C4H14N2O6S2Zn (C2/c, monoclinic) / r2SCAN+rVV10 / formation enthalpy: -0.6 eV atom⁻¹
Nb2Co5ZnB2 (P4/mbm) / r²SCAN / 4d orbital population per Nb atom (occupied states): 4.3 / centre of gravity of the occupied Nb 4d states with respect to the Fermi energy: -2.97 eV / 3d orbital population per Co atom (occupied states): 7.8 / centre of gravity of the occupied Co 3d states with respect to the Fermi energy: -2.34 eV / 3d orbital population per Zn atom (occupied states): 9.9 / centre of gravity of the occupied Zn 3d states with respect to the Fermi energy: -7.15 eV
TaVCo (Amm2, orthorhombic) / r²SCAN / ΔE for the lowest-energy site swap of two unlike atoms: -0.19 eV
Pa8TiS17 (C2/m, monoclinic) / r²SCAN / size of the spin moment per titanium atom with spin-orbit interaction included: 0.83 μ_B / total spin magnetic moment with spin-orbit coupling: 9.19 μB per formula unit
cubic gallium monoarsenide, Zn–Ga complex (ZnGa–GaAs) / r²SCAN / binding energy of the complex for (Ga_As–Zn_Ga)^{0} formed from Ga_As^{+} + Zn_Ga^{-} (positive if bound): 0.63 eV / binding energy of the complex for (Ga_As–Zn_Ga)^{-} formed from Ga_As^{0} + Zn_Ga^{-} (positive if bound): 0.45 eV / binding energy of the complex for (Ga_As–Zn_Ga)^{2-} formed from Ga_As^{-} + Zn_Ga^{-} (positive if bound): -0.25 eV
PbSH2 (Cm, monoclinic) / HSE06+BSE / refractive index at 589 nm including excitonic effects: 2.888
Hf2SnB (R-3m, rhombohedral) / r²SCAN / zz component of the B electric-field-gradient tensor in its principal axis system: 0.08 ×10²¹ V/m² / B quadrupolar asymmetry parameter ηQ: 0.00 / abs(CQ) for B: 0.078 MHz / frequency of the uppermost B NQR line: 0.039 MHz
rock-salt lithium chloride (Fm-3m, cubic) / BEEF-vdW / average volume per atom: 17 A^3/atom; vs measured: volume = 17.00 Å³/atom (diffraction)
BeCdGe2P4 (I-4), Mn on Ge's site, site 2d at 0 0.5 0.75 / r2SCAN with HSE06 band edges / zero-phonon line for hole capture in charge state -1: 0.94 eV / Franck-Condon shift dFC for capture of a hole by a center of charge -1: 0.12 eV / mean energy of the phonons coupled to hole capture by a centre of charge -1: 32 meV / PL band maximum ħω_max for radiative capture of a VBM hole in charge state -1: 0.81 eV
perovskite potassium zinc trifluoride / PBEsol / average volume per atom: 13 A^3/atom; vs measured: volume = 13.29 Å³/atom (diffraction)
YbVO4 (I41/amd) / revPBE / a: 7.214 Å / c-axis length: 6.338 Å; vs measured: a = 7.04, c = 6.23 Å (diffraction)
KLuP2O7 (potassium lutetium pyrophosphate) (P21/c, monoclinic), at a temperature of 300 K / r²SCAN / lattice thermal conductivity along the b axis: 0.83 W/(m·K) / c-axis phonon thermal conductivity kph: 0.80 W/(m·K)